Q: What does DFT (r2SCAN) give for orthorhombic GaAg4Mg3 (Immm)?
A: The interband part of Im ε(ω) at a photon energy of 3 eV is 6.3 and the interband part of Im ε(ω) at a photon energy of 5 eV is 2.6.

Task: estimate the DFT (r2SCAN) result for monoclinic AlCo4Fe (C2/m).
Answer: elastic stiffness C46 2.0 GPa

Task: estimate the DFT (r2SCAN) result for hexagonal MgSc4C2Se (P-6m2).
Answer: crystallographic density D_x 3.52 g/cc

Task: estimate the r2SCAN+rVV10 with HSE06 band edges result for the MgO(100)/PbS(100) interface.
Answer: valence band offset ΔE_v (positive if lower in the substrate) -1.81 eV and conduction band offset ΔE_c (positive if lower in the substrate) 4.44 eV

Task: estimate the r2SCAN with HSE06 band edges result for TiFe on 4H-SiC(0001) (remark: this method failed its lab check).
Answer: Schottky barrier height for electrons 0.85 eV and Schottky barrier height for holes 2.28 eV

Task: estimate the DFT (r2SCAN) result for tetragonal Au2PrSi2 (I4/mmm).
Answer: frequency-pressure slope of the highest phonon mode 7.3 cm-1/GPa, Gruneisen parameter of the highest phonon mode 2.04, minimum of −∂ln ω_i/∂ln V over modes with ω_i ≥ 50 cm-1 1.76 and K_0 120 GPa

Task: estimate the DFT (r2SCAN) result for electron self-trapping in monoclinic ZnMg2S3 (Cc) (remark: no self-trapped carrier was found).
Answer: trapping energy E_trap 0.00 eV

Task: estimate the DFT (r2SCAN) result for monoclinic AlZn3Sr2 (Cm).
Answer: elastic stiffness C44 25.6 GPa, elastic stiffness C55 19.2 GPa, elastic stiffness C66 26.9 GPa, elastic stiffness C15 -1.6 GPa, elastic stiffness C25 10.6 GPa and elastic stiffness C35 -8.4 GPa

Task: estimate the r2SCAN+U result for orthorhombic NiLuRbO3 (Cmcm).
Answer: Rb 4p electron count per atom (filled states) 6.0, band center ε_4p − E_VBM of occupied Rb states -10.58 eV, Lu 5d electron count per atom (filled states) 1.3, band center ε_5d − E_VBM of occupied Lu states -3.13 eV, Lu 4f electron count per atom (filled states) 14 and band center ε_4f − E_VBM of occupied Lu states -2.15 eV

Q: What does r2SCAN+rVV10 shifted to the HSE06 gap give for orthorhombic DyTeI (Pmmn) (remark: 4f levels left out)?
A: The calculated offset of the absorption onset above the band gap is 0.79 eV, the optical absorption edge at 10 μm⁻¹ (direct transitions only) is 2.97 eV, the direct optical absorption coefficient α at λ = 589 nm is 0.00 per μm and the η_max of an ideal 0.5 μm thick solar cell (direct transitions only) is 5.8 %.

Q: What does DFT (LDA) give for monoclinic RbKCs2Se6 (Cm) (remark: doubtful: it includes the strain energy of another functional's geometry)?
A: The formation energy is -0.81 eV/atom.

Q: What does hybrid DFT (HSE06) give for tetragonal PtSr3O4 (I4/mmm)?
A: The calculated direct gap E_g,dir is 3.735 eV and the hole conductivity effective mass (directional harmonic mean) is 2.152 m_e.

Q: What does r2SCAN+rVV10 shifted to the HSE06 gap give for triclinic C9H14Cl4 (P-1)?
A: The zero-frequency electronic refractive index is 1.68, the electronic dielectric constant is 2.82, the index of refraction n for 589 nm light is 1.70, the long-wavelength refractive-index anisotropy is 0.077, the Δn(589 nm) is 0.082 and the Abbe number is 58.

Task: estimate the r2SCAN+rVV10 with HSE06 band edges result for Fm-3m ZrO2(110) on P3221 SiO2(01-11), fit 2.
Answer: valence band offset ΔE_v (positive if lower in the substrate) 0.598 eV and conduction band offset ΔE_c (positive if lower in the substrate) -2.27 eV

Task: estimate the SevenNet-0 (machine-learned potential) result for rhombohedral CrKSeTe (R3m).
Answer: elastic stiffness coefficient c44 18.77 GPa, VRH Poisson's ratio 0.298, isotropic aggregate V_P 3.662 km s⁻¹, transverse sound velocity v_t of the polycrystalline aggregate 1.963 km s⁻¹ and θ_D from the mean sound velocity 218.3 K

Task: estimate the r2SCAN+rVV10 result for monoclinic Y4Sb2AsTe (P2/m).
Answer: N(E_F) including spin-orbit coupling 0.23 per eV per atom

Q: What does DFT (r2SCAN) give for orthorhombic In2Ag3La (Cmmm)?
A: The modulus of the indium nuclear quadrupole coupling e²Qq/h is 93.8 MHz and the highest-frequency In NQR line is 15.6 MHz.

Task: estimate the r2SCAN+rVV10 result for MgAu(110) on InGa3N4(010) [wurtzite (11-20)].
Answer: minimum interfacial distance 1.98 Å and interface dipole Δ -0.77 eV

Task: estimate the r2SCAN+rVV10 result for tetragonal LuRb4SbCl12 (P4/mmm).
Answer: main component V_zz of the EFG tensor at Rb -1.07 ×10²¹ V/m², Rb quadrupolar asymmetry parameter η_Q 0.19, modulus of the rubidium nuclear quadrupole coupling e²Qq/h 3.46 MHz, highest-frequency Rb NQR line 1.74 MHz, main component V_zz of the EFG tensor at Lu 2.24 ×10²¹ V/m² and Lu quadrupolar asymmetry parameter η_Q 0.00

Q: What does r2SCAN+rVV10 shifted to the HSE06 gap give for Rb2ZnU3S8 (R3m)?
A: The calculated offset of the absorption onset above the band gap is 0.07 eV, the optical absorption edge at 10 μm⁻¹ (direct transitions only) is 2.43 eV, the direct optical absorption coefficient α at λ = 589 nm is 0.00 per μm and the η_max of an ideal 0.5 μm thick solar cell (direct transitions only) is 15.4 %.

Task: estimate the LDA (VWN) result for B1 chromium(III) nitride (remark: not the ground state).
Answer: near-Fermi-level density of states (DOS, window half-width ≈ 0.2 eV) 1.040 states/eV per atom, Fermi-surface average of v_F 2.844 10⁵ m/s, spin polarization ratio near the Fermi energy 35.17 % and maximum atom-resolved spin moment 1.371 Bohr magnetons
Measurements on it find an ordered moment of 2.4 μB (for Cr, in the orthorhombic phase below the Néel point, by neutron diffraction).

Task: estimate the DFT (r2SCAN) result for orthorhombic Ga3Zr2Mg3 (Pmmm).
Answer: density of states at the Fermi level 0.34 per eV per atom

Task: estimate the hybrid DFT (HSE06) result for monoclinic C12H8CuI2N2O4 (P21/c).
Answer: calculated energy band gap 3.36 eV

Q: What does DFT (r2SCAN) give for monoclinic BeCsI3 (C2/m)?
A: The r²SCAN bandgap excluding SOC is 4.61 eV.

Task: estimate the hybrid DFT (HSE06) result for the (30-2) face of monoclinic MnZn4Te5 (Cm) (top layer MnZn4Te5, then MnZn4Te5, from the bulk band edges).
Answer: valence band maximum below the vacuum level 5.74 eV

Q: What does PET-OMat-S+D3(BJ) (machine-learned potential) give for a sheet of Au2BrI (P42cm) (2 layers)?
A: The cleavage energy E_cl is 0.34 J m-2.

Task: estimate the DFT (r2SCAN) result for Na2Zn11S12 (P-4m2).
Answer: shear modulus μ 35 GPa and tensile modulus 89 GPa

Task: estimate the DFT (r2SCAN) result for orthorhombic CoHfSi (Pnma).
Answer: resistivity–mean free path product along the worst axis 35.7 ×10⁻¹⁶ Ω m² and current spin polarisation P -11 %

Q: What does EAM (force field) give for tetragonal AuNi2Pt3 (P4/mmm) (under an applied pressure of 10 GPa)?
A: The lowest zone-center optical phonon frequency (negative if imaginary) is 61.82 1/cm.

Q: What does DFT (r2SCAN) give for orthorhombic Li3FeN2 (lithium nitridoferrate(III)) (Ibam) (absolute temperature 600 K)?
A: The lattice contribution to the thermal conductivity along a within one grain of size 100 nm is 4.7 W/m-K, the κ_L along b in a single 100 nm grain is 2.9 W/m-K and the lattice thermal conductivity along the c axis within a single 100 nm grain is 8.2 W/m-K.

Q: What does r2SCAN with HSE06 band edges give for an oxygen interstitial in orthorhombic CaGa2O4 (monocalcium gallate) (Pna21)?
A: The charge-state transition level (−/2−) referenced to the VBM is 2.83 eV and the charge-state transition level (−/2−) under the CBM is 2.04 eV.

Task: estimate the DFT (r2SCAN) result for monoclinic AlIn4Sb2P3 (Cm).
Answer: calculated energy band gap 0.56 eV